Calculated properties

Task: estimate the HSE result for orthorhombic H4 Rb6 Se1 (Cmcm).
Answer: calculated direct band gap 3.11 eV and calculated band gap including spin-orbit coupling 3.07 eV

Task: estimate the HSE result for orthorhombic Bi1 O4 Ta1 (Pnna).
Answer: calculated direct band gap 4.49 eV
Experiment gives Bi1 O4 Ta1 (P-1) a band gap of 3.06 eV (powder, UV-vis diffuse reflectance).

Q: What does HSE give for trigonal Cl3 K1 Na2 (P-3m1)?
A: The calculated direct band gap is 6.43 eV and the calculated band gap including spin-orbit coupling is 6.40 eV.

Q: What does HSE give for monoclinic As3 Ba2 Cd2 (C2/m)?
A: The calculated direct band gap is 0.68 eV and the calculated band gap including spin-orbit coupling is 0.65 eV.